We ran r2SCAN+rVV10 with independent particles and HSE06's gap on rubidium sodium oxide (RbNaO) [P4/nmm] and found that its ε∞ (IPA) is 3.01, its νd is 24.8, its variation of the optical absorption onset with polarisation is 0.12 eV and its absorption coefficient at 589 nm is 0.00 per μm. When PNbS4 [I-4] (+2% biaxial strain in the (001) plane, other dimensions held) is calculated with SevenNet-l3i5 (machine-learned potential), the minimum optical phonon frequency ω_min at the Γ point (imaginary modes negative) is 68.38 1/cm. We ran PBE0 on alpha-MgH2 [P42/mnm] (-1% uniaxial strain along [110]) and found that its theoretical minimum direct energy gap is 6.502 eV. When lithium tantalum oxide (Li3TaO4) [I-42m] is calculated with DFT-r2SCAN, the net magnetization is 0.0 Bohr magnetons per atom. When MnFe2Pt2Ni7 [Pmmm] (+2% uniaxial strain along [001], other dimensions held) is calculated with PET-OMat-S (machine-learned potential), the energy relative to the unstrained structure is 3.709 meV per atom and the axial stress under uniaxial loading (tensile positive) is 4.883 GPa. We ran DFT-r2SCAN on ordered Cd0.5Hg0.5Te [P3m1] and found that its shear modulus (VRH average) is 13.72 GPa, its isotropic Young's modulus in the Voigt–Reuss–Hill (VRH) scheme is 36.95 GPa, its elastic constant C11 is 59.87 GPa, its elastic constant C12 is 33.73 GPa and its elastic constant C13 is 26.02 GPa. In the lab, unstrained Na2PtH4 (I4/mmm) shows a volume of 13.49 Å³/atom (diffraction). When sodium platinum hydride (Na2PtH4) [I4/mmm] ((001)-plane biaxial strain: -1%) is calculated with PET-OMAD-S (machine-learned potential), the mean atomic volume is 13 A^3/atom. When CrI6La2O [P21/m] is calculated with r2SCAN+U, the largest local moment is 3.77 μB, the magnetisation μ0M is 0.00 T and the energy by which FM order is favored over the best competing order is -3 meV per magnetic atom. Experiment gives As2GeZn (I-42d) a refractive index of 3.5 (experimental value quoted from a compilation). We ran r2SCAN, of the electrons alone, at long wavelengths on chalcopyrite As2GeZn [I-42d] and found that its optical birefringence is 0.073 and its refractive index is 3.650. When B11 AgZr is calculated with DFT-r2SCAN, the DOS within ~0.2 eV of EF is 0.542 states/eV per atom and the average Fermi velocity is 5.065 10⁵ m/s. We ran rev-vdW-DF2 on O4PSb [P21/m] and found that its net magnetization is 0.0 Bohr magnetons per atom. We ran DFT-PBEsol on Ga3P2Sb [I-4m2] and found that its ρ_calc is 4.793 g cm⁻³, its mean nearest-neighbor separation is 2.423 Å, its a is 4.006 Å, its cell parameter along the c axis is 16.97 Å and its average nearest-neighbor distance at the 4-coordinate Sb site is 2.579 Å. When β-LiAl [Fd-3m] (-3% uniaxial strain along [111]) is calculated with DFT-r2SCAN, the mean atomic volume is 16 A^3/atom. When C3Ca3CoN3 [P63/m] (temperature: 300) is calculated with Boltzmann equation in r2SCAN, the average lattice thermal conductivity at 300 K from the Boltzmann transport equation with r2SCAN is 2.03 W/m·K. Experimentally, unstrained Ta2O5 (Pmmm) has a volume of 12.73 Å³/atom (diffraction). When tantalum oxide (Ta2O5) [Pmmn] (-1.5% strain applied along the [001] axis) is calculated with PET-OMAD-S (machine-learned potential), the mean atomic volume is 14 A^3/atom. When tantalum molybdenum nitride (TaMoN) [I-4m2] is calculated with PET-OMAD-S (machine-learned potential), the minimum optical phonon frequency ω_min at the Γ point (imaginary modes negative) is 153.1 1/cm.